Computed values

- Pt<sub>6</sub>RhSb (P4/mmm): HSE calculated energy band gap 0.00 eV
- ordered RbKAgAs<sub>0.5</sub>P<sub>0.5</sub> (P1), P1 order with 50% unlike pairs: GGA-PBEsol calculated energy band gap 1.14 eV
- URb<sub>2</sub>Se<sub>2</sub>S<sub>2</sub> (Immm): HSE calculated energy band gap 1.17 eV
- OsSe<sub>2</sub>Cl<sub>12</sub> (Fdd2): r2SCAN+rVV10 calculated energy band gap 0.42 eV
- GeTe<sub>2</sub> (germanium ditelluride) (P4<sub>1</sub>2<sub>1</sub>2): HSE calculated energy band gap 1.09 eV [measured: GeTe2 (phase not stated): optical gap 0.84 eV (film, annealed at 80 °C, partly crystallised, Tauc plot)]
- Rh<sub>2</sub>Ti (Cmmm), +1% biaxial strain in the (001) plane: r²SCAN calculated energy band gap 0.00 eV
- B<sub>4</sub>As<sub>3</sub>S<sub>4</sub> (P312): G0W0 with spin-orbit coupling calculated energy band gap 2.34 eV
- PtNi<sub>2</sub>Sb (P4/mmm): r²SCAN calculated energy band gap 0.00 eV
- In<sub>2</sub>PtY (Cmcm): r²SCAN calculated energy band gap 0.00 eV
- BaZrCl6 (C2/c): HSE calculated energy band gap 4.67 eV
- spinel MnFe2O4 (Fd-3m): HSE calculated energy band gap 1.63 eV [measured: MnFe2O4 (Fd-3m): optical gap 1.5 eV (nanostructure, 6 nm, diffuse reflectance)]
- CuIrWTi (Pm), on the lattice of TiWNiCu: HSE calculated energy band gap 0.00 eV
- ordered InTe<sub>0.25</sub>Se<sub>0.25</sub>S<sub>0.5</sub> (Cm): HSE06+D3(BJ) calculated energy band gap 1.25 eV
- SnCdAg<sub>2</sub>S<sub>4</sub> (Pm): HSE calculated energy band gap 0.42 eV
- ordered In<sub>0.75</sub>Ga<sub>0.25</sub>Sb (I-42m): r2SCANh calculated energy band gap 0.40 eV
- InZnAsSe (R3m): HSE calculated energy band gap 1.04 eV